Calculated properties

[M08-SO] Cd8SeTe7 (Pmm2): computed band gap = 2.49 eV
[r2SCAN+rVV10] lead tetrafluoride (PbF4) (I4/mmm): computed band gap = 2.68 eV
[HSE06] K2GaB5O10·4H2O (C2221): computed band gap = 6.69 eV
[HSE06] TlSe-type InGaTe2: computed band gap = 0.21 eV
[HSE06] CuFe0.5B0.5S2 (I-42d), random alloy: computed band gap = 1.52 eV
[DD-r2SCANH] Ag3CuCl4 (silver copper chloride) (I-42m), +3.6% biaxial strain in (100), no Poisson relaxation: computed band gap = 3.16 eV
[rev-vdW-DF2] HfSn4S8Se2 (C2/m): computed band gap = 0.42 eV
[r2SCAN] α-PbO2-type SnO2 (Pbcn), -1.2% uniaxial strain along [001]: computed band gap = 2.10 eV [observed: SnO2 (Pbcn): band gap 3.74 eV (film, optical transmission)]
[r2SCAN] YScMgIn (F-43m): computed band gap = 0.00 eV
[r2SCAN] Zr4SiSb7 (Pm): computed band gap = 0.00 eV
[r2SCAN0] HgHfI6 (mercury hafnium iodide) (R-3): computed band gap = 2.27 eV
[r2SCAN+D3(BJ)] tantalum disulfide (TaS2) (R-3m), strained +0.75% in shear between [11-20] and [0001]: computed band gap = 0.00 eV
[HSE06] SrMn4F12 (strontium manganese fluoride) (Im-3m): computed band gap = 0.00 eV
[HSE06] TiSe (Pnma): computed band gap = 0.00 eV
[HSE06] SrHoCuS3 (Cmcm) (remark: 4f levels left out): computed band gap = 2.24 eV
[HSE06] SrAl2O(BO3)2 (R32): computed band gap = 6.39 eV